Computed values

## GdNi₂ (Fd3̄m, cubic)
r2SCAN results
unscreened plasma energy of free electrons: 3.13 eV
lowest plasmon: 13.14 eV
plasmonic quality −ε1/ε2 at 633 nm: 0.19
sunlight absorbed by an opaque piece: 38 %
daylight through a 10 nm film: 20 %
mean interband ε2 from 800 to 2500 nm: 51

## Ca₂RuC₆ (R3̄m, rhombohedral)
HSE06 results
magnetic moment: 0.0 μB/atom

## R-3m Bi(0001) on Fm-3m BaF2(111)
r2SCAN+rVV10 results
remark: this method failed a lab check: work of separation
work of separation: 0.318 J/m²

## technetium trichloride (C2/m, monoclinic), sheet, 2 layers
rVV10 results
cleavage energy: 0.3 J/m2

## defect chalcopyrite cadmium indium telluride, on the r2SCAN+rVV10 structure
an optimally tuned hybrid with spin-orbit coupling results
computed least direct gap: 1.59 eV
measured: smallest direct gap = 1.25 eV (293 K, unpolarized, optical absorption)

## orthorhombic MgSiN2 (Pna21)
AFQMC on the volume (with the RPA's size correction) results
bulk modulus by AFQMC: 188.5 GPa
volume by AFQMC: 10.66 Å³ per atom
correction by AFQMC to the volume: 0.6 %
measured: bulk modulus = 184 GPa (powder)

## CuNi₃O₄ (Cmmm, orthorhombic), at 300 K
r2SCAN+U results
frequency below which heat is carried in 100 nm grains (50%): 132 cm-1
frequency below which heat is carried in 100 nm grains (90%): 272 cm-1

## Na₂Ga₂OSe₃ (C2, monoclinic)
r2SCAN results
remark: without LO-TO splitting
highest zone-center phonon: 623 cm-1

## Ce3CI5 (P-1)
r2SCAN+U results
remark: One compound that might be among its lowest competing phases, Ce10C4I15 (structure by analogy, space group P-1, with 29 atoms in its primitive cell), went uncalculated, so the energy above the hull may be too low
energy above hull: 0.0 meV/atom

## pyrochlore gadolinium hafnate
r2SCAN results
highest mode slope: 4.5 cm-1/GPa
highest mode Gruneisen parameter: 1.04
least Gruneisen parameter of modes from 50 cm-1: 0.8
bulk modulus: 182 GPa

## LaY₇O₁₂ (C2/c, monoclinic), O 1s core level, reference: IrO2, in space group 136
r2SCAN results
binding energy from the valence band top: 527.45 eV
binding energy shift: -2.55 eV
initial state part of the shift: -4.18 eV
screening part of the shift: 1.63 eV

## barium manganese fluoride (I4/mcm, tetragonal)
r2SCAN+U results
Curie Weiss temperature: -4.1 K
measured: BaMnF4 (Cmc21): Curie-Weiss temperature = -40 K

## BiSbTe (Pnma, orthorhombic), holes
r2SCAN with spin–orbit coupling results
remark: The undoped crystal's own electrons and holes change the coefficient by 10 μV/K or more up to 10²⁰ per cm³ at 300 K, up to 10²⁰ at 600 K and up to 10²¹ at 900 K, and the second set's often at heavier doping and lower temperature too. Those values, of which some even have their sign reversed, hang on the overlap, and on giving electrons and holes the same relaxation time. r2SCAN can close a real gap. HSE06 gives these bands no gap
Seebeck coefficient at 300 K (doping 1e+18 per cm³): -5 μV/K
Seebeck coefficient at 300 K (doping 1e+19 per cm³): -1 μV/K
Seebeck coefficient at 300 K (doping 1e+20 per cm³): 39 μV/K
Seebeck coefficient at 300 K (doping 1e+21 per cm³): 23 μV/K

## Fr2LiRh3F12 (R-3m)
r2SCAN shifted to the HSE06 gap results
onset of direct absorption at 1 per μm: 3.47 eV
computed onset above band gap: 0.07 eV
onset of direct absorption at 10 per μm: 3.70 eV
direct absorption at 589 nm: 0.00 per μm
efficiency of an ideal solar cell 0.5 μm thick by direct absorption: 1.4 %

## LuCuB₅O₁₀ (Ibam, orthorhombic)
r2SCAN results
elastic constant (C11): 122 GPa
elastic constant (C12): 65.9 GPa
elastic constant (C13): 49.3 GPa
elastic constant (C22): 325 GPa
elastic constant (C23): 188 GPa
elastic constant (C33): 475 GPa

## Rb₂CaIrO₆ (Fm3̄m, cubic)
r2SCAN results
states at Fermi level with spin-orbit coupling: 0.52 per eV per atom
cohesive energy with spin-orbit coupling: 4.26 eV/atom

## Cs3Cd2GeBr9 (P-3m1)
r2SCAN+rVV10 results
energy above hull: 16 meV/atom
cohesive energy: 2.89 eV/atom
density: 4.72 g/cm³

## NiCu3Ga2 (P-3m1)
PET-OMat-S (machine-learned potential) results
lowest optical phonon at the zone centre (negative if imaginary): 45.80 cm⁻¹

## epsilon-iron oxyhydroxide
r2SCAN+U results
spontaneous polarisation: 27.6 μC/cm²
switching barrier upper bound: 30.5 meV/atom
polar well depth upper bound: 30.5 meV/atom
ideal switching field upper bound: 32.9 MV/cm
non-polar reference's energy above the crystal: 30.5 meV/atom

## RbKH₂S₂O₆ (P1, triclinic), 1 + 1 superlattice
PBEsol results
formation energy: -1.5 eV/atom

## MgPd(100)/HfSiS(001) stack
r2SCAN+rVV10 results
work of separation: 1.58 J/m²
shortest distance across: 2.35 Å
contact potential: -0.162 eV

## YCoRh₂B (P4/mmm, tetragonal)
r2SCAN results
field gradient Vzz (Rh): -5.97 ×10²¹ V/m²
field gradient's asymmetry (Rh): 0.08
field gradient Vzz (B): -0.04 ×10²¹ V/m²
field gradient's asymmetry (B): 0.00
quadrupole coupling size (B): 0.041 MHz
highest NQR line (B): 0.020 MHz

## Rh₄InAl₃ (P4/mmm, tetragonal)
PET-OMAD-S (machine-learned potential) results
formation energy: -0.9 eV/atom

## K₂LiCdF₆ (Fm3̄m, cubic)
r2SCAN results
interband ε2 (0.5 eV): 2.1
interband ε2 (0.75 eV): 0.20
interband ε2 (1 eV): 3.4
interband ε2 (1.25 eV): 6.7
interband ε2 (1.5 eV): 1.6
interband ε2 (2 eV): 0.67